{"formula": "SiGe", "sg": "P-6m2, hexagonal", "xc": "PET-OMAD-S (machine-learned potential)", "lowest optical-branch frequency at the BZ center (negative for an imaginary mode) [cm^-1]": 67.64, "αV/3 (300 K) [ppm/°C]": 3.044, "in-plane (⊥ c) coefficient of linear thermal expansion at room temperature [ppm/°C]": 3.700, "CTE ∥ c at room temperature [ppm/°C]": 1.730, "average Grüneisen parameter at room temperature": 0.407, "heat capacity at room temperature under constant pressure [J/(mol K)]": 43.36}
{"formula": "C15 LaPt2", "xc": "GGA-PBEsol", "lowest optical-branch frequency at the BZ center (negative for an imaginary mode) [cm^-1]": 59.01, "αV/3 (300 K) [ppm/°C]": 10.31, "average Grüneisen parameter at room temperature": 2.421, "heat capacity at room temperature under constant pressure [J/(mol K)]": 75.54, "entropy at 298.15 K [J/(mol K)]": 132.00}
{"formula": "AlH3", "sg": "R-3c", "case": "at 1.5 GPa", "xc": "GGA-PBEsol", "lowest optical-branch frequency at the BZ center (negative for an imaginary mode) [cm^-1]": 285.0, "αV/3 (300 K) [ppm/°C]": 7.377, "in-plane (⊥ c) coefficient of linear thermal expansion at room temperature [ppm/°C]": 9.063, "CTE ∥ c at room temperature [ppm/°C]": 4.005, "average Grüneisen parameter at room temperature": 0.459, "heat capacity at room temperature under constant pressure [J/(mol K)]": 39.356, "measured": "AlH3 (R-3c) at ambient pressure: heat capacity 40.2 J/(mol K) (single crystal, 298 K)"}
{"formula": "HfSTe", "sg": "F-43m", "xc": "GGA-PBEsol", "lowest optical-branch frequency at the BZ center (negative for an imaginary mode) [cm^-1]": 47.24, "αV/3 (300 K) [ppm/°C]": 10.73, "average Grüneisen parameter at room temperature": 0.880, "heat capacity at room temperature under constant pressure [J/(mol K)]": 71.28, "entropy at 298.15 K [J/(mol K)]": 113.19}
{"formula": "AlB2-type NbB2", "sg": "P6/mmm", "xc": "GGA-PBEsol", "lowest optical-branch frequency at the BZ center (negative for an imaginary mode) [cm^-1]": 436.1, "αV/3 (300 K) [ppm/°C]": 5.596, "in-plane (⊥ c) coefficient of linear thermal expansion at room temperature [ppm/°C]": 3.005, "CTE ∥ c at room temperature [ppm/°C]": 10.78, "average Grüneisen parameter at room temperature": 1.699, "heat capacity at room temperature under constant pressure [J/(mol K)]": 49.50, "measured": "linear thermal expansion coefficient 8.2 10⁻⁶/K, linear thermal expansion coefficient 5.51 10⁻⁶/K (polycrystal, in the basal plane, 298 to 1023 K, high-temperature X-ray diffraction), linear thermal expansion coefficient 9.21 10⁻⁶/K (polycrystal, along c, 298 to 1023 K, high-temperature X-ray diffraction), heat capacity 48 J/(mol K) (hexagonal)"}
{"formula": "Li2AuGa", "sg": "F-43m", "xc": "GGA-PBEsol", "lowest optical-branch frequency at the BZ center (negative for an imaginary mode) [cm^-1]": 134.1, "αV/3 (300 K) [ppm/°C]": 21.17, "average Grüneisen parameter at room temperature": 1.731, "heat capacity at room temperature under constant pressure [J/(mol K)]": 92.56, "entropy at 298.15 K [J/(mol K)]": 124.40}
{"formula": "half-Heusler TiIrSb", "xc": "GGA-PBEsol", "lowest optical-branch frequency at the BZ center (negative for an imaginary mode) [cm^-1]": 194.6, "αV/3 (300 K) [ppm/°C]": 6.461, "average Grüneisen parameter at room temperature": 1.653, "heat capacity at room temperature under constant pressure [J/(mol K)]": 70.41, "entropy at 298.15 K [J/(mol K)]": 93.99}
{"formula": "Li2AgAl", "sg": "F-43m, cubic", "xc": "PET-OMAD-S (machine-learned potential)", "lowest optical-branch frequency at the BZ center (negative for an imaginary mode) [cm^-1]": 180.1, "αV/3 (300 K) [ppm/°C]": 22.26, "average Grüneisen parameter at room temperature": 1.454, "heat capacity at room temperature under constant pressure [J/(mol K)]": 90.44, "entropy at 298.15 K [J/(mol K)]": 108.60}
{"formula": "BaH2 (barium hydride)", "sg": "Fm-3m, cubic", "xc": "PET-OMAD-S (machine-learned potential)", "lowest optical-branch frequency at the BZ center (negative for an imaginary mode) [cm^-1]": 570.0, "αV/3 (300 K) [ppm/°C]": 15.64, "average Grüneisen parameter at room temperature": 1.140, "heat capacity at room temperature under constant pressure [J/(mol K)]": 46.59, "entropy at 298.15 K [J/(mol K)]": 58.80, "measured": "BaH2 (Pnma): heat capacity 46 J/(mol K) (298 K), standard entropy 63 J/(mol K) (298 K)"}
{"formula": "FeB-type lanthanum monosilicide (LaSi)", "sg": "Pnma, orthorhombic", "xc": "GGA-PBEsol", "lowest optical-branch frequency at the BZ center (negative for an imaginary mode) [cm^-1]": 79.29, "αV/3 (300 K) [ppm/°C]": 8.529, "average Grüneisen parameter at room temperature": 1.175, "heat capacity at room temperature under constant pressure [J/(mol K)]": 48.30, "entropy at 298.15 K [J/(mol K)]": 68.66, "measured": "linear thermal expansion coefficient 8.3 10⁻⁶/K (293 to 793 K)"}
{"formula": "TiCu2Al", "sg": "Fm-3m, cubic", "case": "16 GPa", "xc": "PET-OMAD-S (machine-learned potential)", "lowest optical-branch frequency at the BZ center (negative for an imaginary mode) [cm^-1]": 167.6, "αV/3 (300 K) [ppm/°C]": 9.167, "average Grüneisen parameter at room temperature": 1.822, "heat capacity at room temperature under constant pressure [J/(mol K)]": 90.64, "entropy at 298.15 K [J/(mol K)]": 107.88}
{"formula": "inverse perovskite Ti3InN", "xc": "PET-OMAD-S (machine-learned potential)", "lowest optical-branch frequency at the BZ center (negative for an imaginary mode) [cm^-1]": 172.4, "αV/3 (300 K) [ppm/°C]": 9.100, "average Grüneisen parameter at room temperature": 1.605, "heat capacity at room temperature under constant pressure [J/(mol K)]": 108.95, "entropy at 298.15 K [J/(mol K)]": 131.20}
{"formula": "SrPd2Si2", "sg": "I4/mmm", "xc": "GGA-PBEsol", "lowest optical-branch frequency at the BZ center (negative for an imaginary mode) [cm^-1]": 104.3, "αV/3 (300 K) [ppm/°C]": 13.62, "average Grüneisen parameter at room temperature": 1.942, "heat capacity at room temperature under constant pressure [J/(mol K)]": 120.65, "entropy at 298.15 K [J/(mol K)]": 165.85}
{"formula": "HfTaNbC3", "sg": "I4mm, tetragonal", "xc": "PET-OMAD-S (machine-learned potential)", "lowest optical-branch frequency at the BZ center (negative for an imaginary mode) [cm^-1]": 126.3, "αV/3 (300 K) [ppm/°C]": 6.295, "average Grüneisen parameter at room temperature": 1.869, "heat capacity at room temperature under constant pressure [J/(mol K)]": 112.80, "entropy at 298.15 K [J/(mol K)]": 123.42}
{"formula": "CaMg2Bi2", "sg": "P-3m1, trigonal", "case": "4 GPa", "xc": "GGA-PBEsol", "lowest optical-branch frequency at the BZ center (negative for an imaginary mode) [cm^-1]": 64.49, "αV/3 (300 K) [ppm/°C]": 10.82, "in-plane (⊥ c) coefficient of linear thermal expansion at room temperature [ppm/°C]": 9.319, "CTE ∥ c at room temperature [ppm/°C]": 13.83, "average Grüneisen parameter at room temperature": 1.214, "heat capacity at room temperature under constant pressure [J/(mol K)]": 119.40}
{"formula": "BAlPSb", "sg": "P3m1, trigonal", "xc": "PET-OMAD-S (machine-learned potential)", "lowest optical-branch frequency at the BZ center (negative for an imaginary mode) [cm^-1]": 80.58, "αV/3 (300 K) [ppm/°C]": 5.128, "in-plane (⊥ c) coefficient of linear thermal expansion at room temperature [ppm/°C]": -7.190, "CTE ∥ c at room temperature [ppm/°C]": 29.76, "average Grüneisen parameter at room temperature": 0.780, "heat capacity at room temperature under constant pressure [J/(mol K)]": 79.68}
{"formula": "monoclinic zirconia (ZrO2)", "xc": "GGA-PBEsol", "lowest optical-branch frequency at the BZ center (negative for an imaginary mode) [cm^-1]": 106.1, "αV/3 (300 K) [ppm/°C]": 5.616, "average Grüneisen parameter at room temperature": 1.068, "heat capacity at room temperature under constant pressure [J/(mol K)]": 56.91, "entropy at 298.15 K [J/(mol K)]": 50.25, "measured": "linear thermal expansion coefficient 8 10⁻⁶/K (monoclinic, approximate), heat capacity 56.1 J/(mol K) (baddeleyite, 298 K), standard entropy 50.4 J/(mol K) (298.15 K, evaluated compilation)"}
{"formula": "Hf3Ge", "sg": "Pm-3n, cubic", "xc": "GGA-PBEsol", "lowest optical-branch frequency at the BZ center (negative for an imaginary mode) [cm^-1]": 74.52, "αV/3 (300 K) [ppm/°C]": 10.12, "average Grüneisen parameter at room temperature": 1.751, "heat capacity at room temperature under constant pressure [J/(mol K)]": 101.80, "entropy at 298.15 K [J/(mol K)]": 171.80}
{"formula": "CdZnSSe", "sg": "P3m1", "xc": "GGA-PBEsol", "lowest optical-branch frequency at the BZ center (negative for an imaginary mode) [cm^-1]": 46.49, "αV/3 (300 K) [ppm/°C]": 5.473, "in-plane (⊥ c) coefficient of linear thermal expansion at room temperature [ppm/°C]": 6.338, "CTE ∥ c at room temperature [ppm/°C]": 3.743, "average Grüneisen parameter at room temperature": 0.623, "heat capacity at room temperature under constant pressure [J/(mol K)]": 93.76}
{"formula": "wurtzite CdS", "sg": "P63mc", "case": "at 1.5 GPa", "xc": "GGA-PBEsol", "lowest optical-branch frequency at the BZ center (negative for an imaginary mode) [cm^-1]": 39.12, "average Grüneisen parameter at room temperature": 0.230, "heat capacity at room temperature under constant pressure [J/(mol K)]": 46.06, "entropy at 298.15 K [J/(mol K)]": 72.50, "measured": "CdS (P63mc) at ambient pressure: Grüneisen parameter 0.61 (298 K), heat capacity 47.6 J/(mol K) (300 K); CdS (wurtzite, P63mc) at ambient pressure: standard entropy 71 J/(mol K) (298 K)"}
{"formula": "In2GaAs3", "sg": "I-4m2, tetragonal", "xc": "GGA-PBEsol", "lowest optical-branch frequency at the BZ center (negative for an imaginary mode) [cm^-1]": 49.65, "αV/3 (300 K) [ppm/°C]": 5.594, "average Grüneisen parameter at room temperature": 0.666, "heat capacity at room temperature under constant pressure [J/(mol K)]": 142.38, "entropy at 298.15 K [J/(mol K)]": 224.10}
{"formula": "CaCu5-type YCu5", "xc": "GGA-PBEsol", "lowest optical-branch frequency at the BZ center (negative for an imaginary mode) [cm^-1]": 52.19, "αV/3 (300 K) [ppm/°C]": 13.08, "average Grüneisen parameter at room temperature": 1.773, "heat capacity at room temperature under constant pressure [J/(mol K)]": 147.06, "entropy at 298.15 K [J/(mol K)]": 208.08}
{"formula": "NbAs", "sg": "P-6m2", "xc": "PET-OMAD-S (machine-learned potential)", "lowest optical-branch frequency at the BZ center (negative for an imaginary mode) [cm^-1]": 261.2, "αV/3 (300 K) [ppm/°C]": 8.625, "average Grüneisen parameter at room temperature": 1.677, "heat capacity at room temperature under constant pressure [J/(mol K)]": 46.64, "entropy at 298.15 K [J/(mol K)]": 56.82, "measured": "NbAs (Weyl semimetal phase, I41md): heat capacity 46.08 J/(mol K) (single crystal, 300 K, thermal relaxation calorimetry)"}
{"formula": "CdZnTe2", "sg": "R3m, rhombohedral", "xc": "PET-OMAD-S (machine-learned potential)", "lowest optical-branch frequency at the BZ center (negative for an imaginary mode) [cm^-1]": 36.00, "αV/3 (300 K) [ppm/°C]": 6.908, "average Grüneisen parameter at room temperature": 0.676, "heat capacity at room temperature under constant pressure [J/(mol K)]": 97.24, "entropy at 298.15 K [J/(mol K)]": 175.44}
{"formula": "L10 PtZn", "sg": "P4/mmm, tetragonal", "xc": "GGA-PBEsol", "lowest optical-branch frequency at the BZ center (negative for an imaginary mode) [cm^-1]": 160.4, "αV/3 (300 K) [ppm/°C]": 10.93, "average Grüneisen parameter at room temperature": 2.338, "heat capacity at room temperature under constant pressure [J/(mol K)]": 49.24, "entropy at 298.15 K [J/(mol K)]": 74.80}
{"formula": "B20 PtAl", "sg": "P2_13, cubic", "case": "5 GPa", "xc": "GGA-PBEsol", "lowest optical-branch frequency at the BZ center (negative for an imaginary mode) [cm^-1]": 106.0, "αV/3 (300 K) [ppm/°C]": 8.083, "average Grüneisen parameter at room temperature": 2.067, "heat capacity at room temperature under constant pressure [J/(mol K)]": 45.88, "entropy at 298.15 K [J/(mol K)]": 59.68}
{"formula": "CdZnS2", "sg": "P3m1, trigonal", "xc": "GGA-PBEsol", "lowest optical-branch frequency at the BZ center (negative for an imaginary mode) [cm^-1]": 51.36, "αV/3 (300 K) [ppm/°C]": 5.198, "in-plane (⊥ c) coefficient of linear thermal expansion at room temperature [ppm/°C]": 6.370, "CTE ∥ c at room temperature [ppm/°C]": 2.852, "average Grüneisen parameter at room temperature": 0.602, "heat capacity at room temperature under constant pressure [J/(mol K)]": 91.80}
{"formula": "MoSTe", "sg": "F-43m, cubic", "xc": "GGA-PBEsol", "lowest optical-branch frequency at the BZ center (negative for an imaginary mode) [cm^-1]": 84.64, "αV/3 (300 K) [ppm/°C]": 8.595, "average Grüneisen parameter at room temperature": 0.913, "heat capacity at room temperature under constant pressure [J/(mol K)]": 69.78, "entropy at 298.15 K [J/(mol K)]": 97.35}
{"formula": "wurtzite indium phosphide (InP)", "sg": "P6_3mc, hexagonal", "xc": "PET-OMAD-S (machine-learned potential)", "lowest optical-branch frequency at the BZ center (negative for an imaginary mode) [cm^-1]": 53.44, "αV/3 (300 K) [ppm/°C]": 4.781, "in-plane (⊥ c) coefficient of linear thermal expansion at room temperature [ppm/°C]": 3.708, "CTE ∥ c at room temperature [ppm/°C]": 6.926, "average Grüneisen parameter at room temperature": 0.611, "heat capacity at room temperature under constant pressure [J/(mol K)]": 45.40, "measured": "InP (F-43m): linear thermal expansion coefficient 4.56 10⁻⁶/K (300 K, handbook value), linear thermal expansion coefficient 4.5 10⁻⁶/K (300 K), Grüneisen parameter 0.6 (high-temperature value, thermal expansion); InP (sphalerite, F-43m): linear thermal expansion coefficient 4.6 10⁻⁶/K (300 K); InP (zincblende, F-43m): heat capacity 45.2 J/(mol K) (300 K)"}
{"formula": "WZ indium arsenide (InAs)", "xc": "GGA-PBEsol", "lowest optical-branch frequency at the BZ center (negative for an imaginary mode) [cm^-1]": 36.56, "αV/3 (300 K) [ppm/°C]": 4.775, "in-plane (⊥ c) coefficient of linear thermal expansion at room temperature [ppm/°C]": 4.550, "CTE ∥ c at room temperature [ppm/°C]": 5.224, "average Grüneisen parameter at room temperature": 0.568, "heat capacity at room temperature under constant pressure [J/(mol K)]": 47.68, "measured": "InAs (F-43m): linear thermal expansion coefficient 4.52 10⁻⁶/K (298 K), linear thermal expansion coefficient 5.3 10⁻⁶/K (298 K), Grüneisen parameter 0.57 (high-temperature value, thermal expansion); InAs (cubic, F-43m): heat capacity 47.78 J/(mol K); InAs (sphalerite, F-43m): linear thermal expansion coefficient 4.7 10⁻⁶/K (300 K)"}
{"formula": "cubic BaSnO3", "sg": "Pm-3m", "case": "at 5 GPa", "xc": "GGA-PBE", "lowest optical-branch frequency at the BZ center (negative for an imaginary mode) [cm^-1]": 126.4, "αV/3 (300 K) [ppm/°C]": 8.813, "average Grüneisen parameter at room temperature": 1.753, "heat capacity at room temperature under constant pressure [J/(mol K)]": 105.40, "entropy at 298.15 K [J/(mol K)]": 126.85, "measured": "BaSnO3 (cubic, Pm-3m) at ambient pressure: linear thermal expansion coefficient 9.3 10⁻⁶/K (ceramic, 273 to 593 K)"}
{"formula": "Ga2AlAs3", "sg": "I-4m2, tetragonal", "xc": "GGA-PBEsol", "lowest optical-branch frequency at the BZ center (negative for an imaginary mode) [cm^-1]": 70.25, "αV/3 (300 K) [ppm/°C]": 5.439, "average Grüneisen parameter at room temperature": 0.686, "heat capacity at room temperature under constant pressure [J/(mol K)]": 137.64, "entropy at 298.15 K [J/(mol K)]": 187.92}